Task: estimate the r2SCAN result for Cu₂In (No. 15) (biaxially strained by +2.4% in the (010) plane).
Answer: wavenumber of the lowest-lying optical phonon at the Brillouin zone centre (negative if imaginary) 36.04 cm⁻¹

Task: estimate the r2SCAN result for GePaRu (No. 63).
Answer: bulk elastic modulus 165 GPa

Task: estimate the PBEsol result for rock-salt FNa (No. 225) (biaxially strained by -0.8% in the (001) plane).
Answer: cell volume per atom 12.2 Å³ per atom
As measured, unstrained FNa (Fm-3m) has a volume of 12.49 Å³/atom (341 K, diffraction).

Task: estimate the PBEsol result for FeMgPt₂ (No. 123) (biaxially strained by -0.5% in the (001) plane).
Answer: wavenumber of the lowest-lying optical phonon at the Brillouin zone centre (negative if imaginary) 83.61 cm⁻¹

Q: What does r2SCAN give for ZrTi2Ni9 (R-3m)?
A: The bulk resistivity times mean free path along the axis where the product is largest is 62.4 ×10⁻¹⁶ Ω m².

Task: estimate the r2SCAN+rVV10 result for Br₇Li (No. 2).
Answer: bulk-to-shear modulus ratio 2.23, longitudinal sound velocity 2.30 km/s, speed of sound (transverse waves) 1.22 km/s, average speed of sound 1.36 km/s, ΘD 130 K and theoretical minimum κL 0.27 W/(m·K)

Q: What does r2SCAN give for Ba2AsF7 (C2/c)?
A: The distance to the convex hull is 50 meV per atom, the cohesive energy is 4.68 eV/atom and the calculated density is 4.76 g/cc.

Task: estimate the SevenNet-0 (machine-learned potential) result for CoFeNi₂(10-10) surface (No. 164) (4.3 Å slab).
Answer: surface energy per unit area 1.96 J/m2